DFT results

Within PBEsol, Cu1 O6 Se1 Sr2 (I4/m) is found to have a largest local spin magnetic moment μ_spin of 0.551 Bohr magnetons.
CeZrPd2Sb2 (C2/m) (-1.5% uniaxial strain along [11-20]) was studied in r2SCAN, where its largest local spin magnetic moment μ_spin equals 0.976 Bohr magnetons.
Within TPSS, BaMnZnF6 (P312) is found to have a largest local spin magnetic moment μ_spin of 4.544 Bohr magnetons.
Within HSE06, the (11-20) facet of vanadium sesquisulfide (R-3c) (thickness t = 11.2 Å) is found to have a largest local spin magnetic moment μ_spin of 1.944 Bohr magnetons.
Within PBEsol+U, Mg1 O3 V1 (Cmcm) is found to have a largest local spin magnetic moment μ_spin of 1.038 Bohr magnetons.
CuGeF6 (P-1) was studied in PBEsol+SOC, where its largest local spin magnetic moment μ_spin equals 0.744 Bohr magnetons and its maximum absolute site-resolved orbital moment m_orb equals 0.099 Bohr magnetons.
Rb2VMnF6 (Fm-3m) was studied in PBEsol, where its largest local spin magnetic moment μ_spin equals 4.364 Bohr magnetons.
Within PBEsol, Cu1 Fe1 I4 (C2) is found to have a largest local spin magnetic moment μ_spin of 3.438 Bohr magnetons.
The (010) surface of MnRhP (Pnma) (3.6 Å film) was studied in HSE06 (remark: doubtful: the result may owe much to the strain of another method's geometry), where its largest local spin magnetic moment μ_spin equals 3.989 Bohr magnetons.
sodium nickelate (P21/c) (+1.5% shear, axes [100] and [010]) was studied in HSE06, where its largest local spin magnetic moment μ_spin equals 0.894 Bohr magnetons, its energy relative to the unstrained structure equals 0.424 meV/atom and its shear stress component equals 0.935 GPa. In experiments on unstrained NaNiO2 (monoclinic Jahn-Teller distorted layered structure, C2/m), the ordered moment is 1 μB (powder, for Ni, neutron diffraction).
Within mBEEF, Au1 Cr1 Se4 (P2/m) is found to have a largest local spin magnetic moment μ_spin of 3.130 Bohr magnetons.
Mn2 Ni1 O8 (P-3) (↑↑↓ spin order) was studied in r2SCAN+rVV10, where its largest local spin magnetic moment μ_spin equals 1.429 Bohr magnetons and its magnetic energy difference E − E(FM start) equals -0.086 meV per Ni atom.
Within HSE06, Be1 Mn1 O4 Zn2 (I-42m) is found to have a largest local spin magnetic moment μ_spin of 4.257 Bohr magnetons.
Within rSCAN, Mn1 N2 O2 (P-3m1) is found to have a largest local spin magnetic moment μ_spin of 2.968 Bohr magnetons.
Cr2 Ni1 O6 Ti1 (R3) was studied in HSE06, where its largest local spin magnetic moment μ_spin equals 2.626 Bohr magnetons.
N1 Pu1 Te1 (P4/nmm) (biaxial ε_∥ = +2%, (001) plane) was studied in HSE12, where its largest local spin magnetic moment μ_spin equals 3.684 Bohr magnetons.
The (110) facet of elpasolite Rb2NaNiF6 (thickness t = 11.8 Å) was studied in HSE06, where its largest local spin magnetic moment μ_spin equals 0.874 Bohr magnetons.
Bi1 F6 In1 V1 (P3) was studied in r2SCAN, where its largest local spin magnetic moment μ_spin equals 2.389 Bohr magnetons.
Within HSE06+D3(BJ), S5 Se1 V3 (P3m1) (using the Mo3S5Se cell parameters) is found to have a largest local spin magnetic moment μ_spin of 1.040 Bohr magnetons.
Within HISS, hexagonal Gd2O3 (P-3m1) (-3.6% biaxial strain in the (10-10) plane) is found to have a largest local spin magnetic moment μ_spin of 6.917 Bohr magnetons, an energy relative to the unstrained structure of 18.12 meV/atom and an average in-plane stress (tensile positive) of -5.866 GPa.
A sheet of Mo2VSe6 (Cm) (1 layer) was studied in rVV10, where its largest local spin magnetic moment μ_spin equals 0.670 Bohr magnetons.
A neutral vacant magnesium site (VMg) in Be2 Mg1 N2 (P-3m1) (supercell size: 45 atoms) was studied in PBEsol+D3(BJ), where its largest local spin magnetic moment μ_spin equals 0.000 Bohr magnetons.
Cs2 F5 Mo1 O1 (I4mm) was studied in DD-r2SCANH, where its largest local spin magnetic moment μ_spin equals 0.568 Bohr magnetons.
Within HSE06, K2NiF4-type Sr2MnO4 (+2.4% biaxial strain parallel to (100), zero out-of-plane strain) (remark: not the ground state) is found to have a largest local spin magnetic moment μ_spin of 2.689 Bohr magnetons, an energy relative to the unstrained structure of 13.76 meV/atom and an average in-plane stress (tensile positive) of 6.731 GPa. As measured, unstrained Sr2MnO4 (K2NiF4 type, I4/mmm) has an ordered moment of 2.42 μB (for Mn, along c, neutron diffraction).
Ag2 Ba1 Mn1 O4 (I222) was studied in PBEsol, where its largest local spin magnetic moment μ_spin equals 2.525 Bohr magnetons, its DOS within ~0.2 eV of E_F equals 0.237 states/eV per atom and its spin polarization P close to the Fermi level equals 99.07 %.
Ba1 Ni3 O4 (Cmmm) (using the BaCu3O4 cell parameters) was studied in r2SCAN, where its largest local spin magnetic moment μ_spin equals 1.222 Bohr magnetons.
Mn1 O6 Ti2 Zn1 (R3) was studied in PBEsol+U, where its largest local spin magnetic moment μ_spin equals 4.587 Bohr magnetons.
Rb2RhF6 (P-3m1) was studied in r2SCAN, where its largest local spin magnetic moment μ_spin equals 0.651 Bohr magnetons.
Cs2NpBr6 (Fm-3m) was studied in PBEsol, where its largest local spin magnetic moment μ_spin equals 3.016 Bohr magnetons.
C6H18Cr2N12 (R-3) (+0.8% uniaxial strain along [1-100]) was studied in HSE06, where its largest local spin magnetic moment μ_spin equals 2.732 Bohr magnetons.
Within r2SCAN, Sr2CuF8 (C2/m) is found to have a largest local spin magnetic moment μ_spin of 0.589 Bohr magnetons.
CaMnF6 (R-3) (+1.5% biaxial strain in the (0001) plane, other dimensions held) was studied in HSE06, where its largest local spin magnetic moment μ_spin equals 2.645 Bohr magnetons.